When an aluminum-on-hafnium substitution (AlHf) in HfAs2O7 (P21/c) is calculated with r2SCAN with HSE06 band edges (remark: further charges may be stable), the transition level above valence band (0/-1) is 1.86 eV and the transition level below conduction band (0/-1) is 4.39 eV.
When Np-237 Moessbauer spectrometry of potassium neptunium zirconium sulfide K2NpZr2S6 (C2/m) is calculated with r2SCAN+rVV10, the isomer shift against NpAl2 (Np) is 13 mm/s.
When WMo2Te2Se2S2 (P3m1) is calculated with r2SCAN+rVV10, the permittivity at 633 nm (ε1) is 14 and the permittivity at 633 nm (ε2) is 9.4.
When CuAlSiO4 (R3c) is calculated with r2SCAN, for one domain at 0 K, the size of the longitudinal piezoelectric coefficient d along c is 4.9 pC/N.
When a fluorine-on-sulfur substitution (FS) in HfOS (P213) is calculated with HSE06, the transition level above valence band (+1/0) is 3.96 eV and the transition level below conduction band (+1/0) is 0.06 eV.
When HfVSe3Te (P3m1) is calculated with vdW-DF2, the formation energy is -0.89 eV/atom.
When K3Pu3GeS8 (R-3m) is calculated with r2SCAN+rVV10, the net magnetic moment is 0.87 μB/atom.
We ran r²SCAN on the tantalum molybdenum gallium carbide TaMo3Ga2C2 (P3m1) and found that its nearest neighbours (Mo–C) is 2.11 Å, its nearest neighbours (Ta–C) is 2.17 Å and its nearest neighbours (Mo–Ga) is 2.72 Å.
When the silver gold antimonide AgAuSb (F-43m) is calculated with r²SCAN, the colour CIELAB (L*) is 66, the colour CIELAB (a*) is 6, the colour CIELAB (b*) is -16 and the colour CIELAB (C*) is 18.
When BC8 Si ((111) plane strained biaxially by -1%) is calculated with HSEsol, the volume is 17.6 Å³/atom. In experiments on unstrained Si (Ia-3), the volume is 18.26 Å³/atom (diffraction).
We ran optB88-vdW on SiH4 (I-43m) (pressurized to 1 GPa) and found that its volume is 11.1 Å³/atom.
We ran r²SCAN on Zn3Ti2O7 (Cmc21) and found that its spontaneous polarisation is 38.9 μC/cm², its switching barrier upper bound is 33.6 meV/atom, its polar well depth upper bound is 24.8 meV/atom, its ideal switching field upper bound is 41.0 MV/cm and its non-polar reference's energy above the crystal is 24.8 meV/atom.
We ran r²SCAN on the terbium rhodium silicide Tb2Rh3Si5 (C2/c) and found that its states at the Fermi level per eV per atom of its element (Tb 5d) is 0.45, its states at the Fermi level per eV per atom of its element (Rh 4d) is 0.49 and its states at the Fermi level per eV per atom of its element (Si 3p) is 0.22.
We ran r²SCAN on the silver gallium aluminum oxide Ag2GaAlO4 (I-4) and found that its vibrational free energy (50 K) is 61 meV/atom, its vibrational free energy (100 K) is 58 meV/atom, its vibrational free energy (200 K) is 43 meV/atom, its vibrational free energy (298 K) is 20 meV/atom, its vibrational free energy (600 K) is -87 meV/atom and its vibrational free energy (1000 K) is -284 meV/atom.
We ran r2SCAN+rVV10 shifted to the HSE06 gap on C12H12Cl3NO2 (P-1) and found that its refractive index at long wavelengths is 1.92, its electronic permittivity is 3.68, its birefringence at long wavelengths is 0.595, its birefringence at 589 nm is 2.092 and its onset of direct absorption at 1 per μm is 1.79 eV.
We ran r2SCAN+rVV10 on Al2Te2S3 (C2/m) (remark: doubtful) and found that its hole mass (harmonic mean over directions) is 0.239 m_e.
When Nd4S3Br6 (C2/c) is calculated with r2SCAN+rVV10, the mean electron effective mass is 2.40 m_e.
We ran BEEF-vdW on RhCuAl2 intermetallic (P4/mmm) and found that its formation energy is -0.64 eV/atom.
When Y2CTe (R-3m) is calculated with r²SCAN (remark: metallic, and in good metals electrons carry most of the heat), the bulk over shear modulus is 1.52, the longitudinal sound speed is 5.39 km/s, the transverse sound speed is 3.19 km/s, the mean sound speed is 3.53 km/s, the Debye temperature is 373 K and the minimum lattice thermal conductivity is 0.82 W/(m K).
We ran r2SCAN+rVV10 on the ytterbium indium selenide YbIn2Se4 (Cccm) and found that its elastic constant (C11) is 115 GPa, its elastic constant (C12) is 22.0 GPa, its elastic constant (C13) is 24.3 GPa, its elastic constant (C22) is 56.5 GPa, its elastic constant (C23) is 21.1 GPa and its elastic constant (C33) is 70.7 GPa.
We ran r²SCAN on SrAu2Zn3 intermetallic (P6/mmm) and found that its permittivity at 633 nm (ε1) is -14 and its permittivity at 633 nm (ε2) is 12.
When Mg2Hg2OF6 (Fd-3m) is calculated with r²SCAN, the mean Bader basin volume (Mg) is 4.3 Å³, the mean Bader basin volume (Hg) is 18.1 Å³, the mean Bader basin volume (O) is 12.9 Å³ and the mean Bader basin volume (F) is 13.2 Å³.
We ran r2SCAN+rVV10 on BaIn4Bi2 (P42/mnm) and found that its volume is 31.8 Å³/atom.
We ran r²SCAN on a chemically disordered alloy of SrZnAs0.5Sb0.5F (P4/nmm) and found that its mixing energy is 8.0 meV/atom, its interaction parameter is 0.128 eV per shared site, its density is 5.47 g/cm³ and its volume above Vegard's law is 0.3 %.
We ran r2SCAN+rVV10 on C13H18N2O3 (P21) and found that its nearest neighbours (C–H) is 1.08 Å, its nearest neighbours (C–N) is 1.29 Å, its nearest neighbours (C–O) is 1.35 Å, its nearest neighbours (N–N) is 1.36 Å and its nearest neighbours (C–C) is 1.38 Å.
When La4SeO (Cm) is calculated with r²SCAN, the formation energy is -1.54 eV/atom.
When Li2SiO3 (Cmc21) is calculated with HSE06, the volume is 9.8 Å³/atom. When it is measured, the volume is 9.84 Å³/atom (diffraction).
When a tellurium-on-arsenic substitution (TeAs) in monoclinic SiAs (Wyckoff position 4i (0.04, 0, 0.32), at the chemical potential limit that most favours the defect) is calculated with r2SCAN+rVV10 with HSE06 band edges, the formation energy with Fermi level in mid gap is 0.81 eV.
We ran r²SCAN on Y4MgAg2Au (R-3m) and found that its field gradient Vzz (Mg) is -0.73 ×10²¹ V/m², its field gradient's asymmetry (Mg) is 0.00, its quadrupole coupling size (Mg) is 3.49 MHz, its highest NQR line (Mg) is 1.05 MHz, its field gradient Vzz (Ag) is 1.78 ×10²¹ V/m² and its field gradient's asymmetry (Ag) is 0.00.
We ran r²SCAN on AuGeAs (R3m) (at the lattice parameters of AuSiAs) and found that its mean distance to the nearest neighbour is 2.373 Å and its mean distance from the Ge site to its 4 nearest neighbours is 2.382 Å.
When Sn on In's site in Cu2InAlS4 (I-42m) is calculated with r2SCAN with HSE06 band edges, the emission width at 300 K (hole capture at charge 0) is 0.36 eV.
We ran r²SCAN on the yttrium ruthenium rhodium carbide YRu2RhC (P4/mmm) and found that its wavelength (dip in reflectance) is 670 nm and its reflectance (dip in reflectance) is 46 %.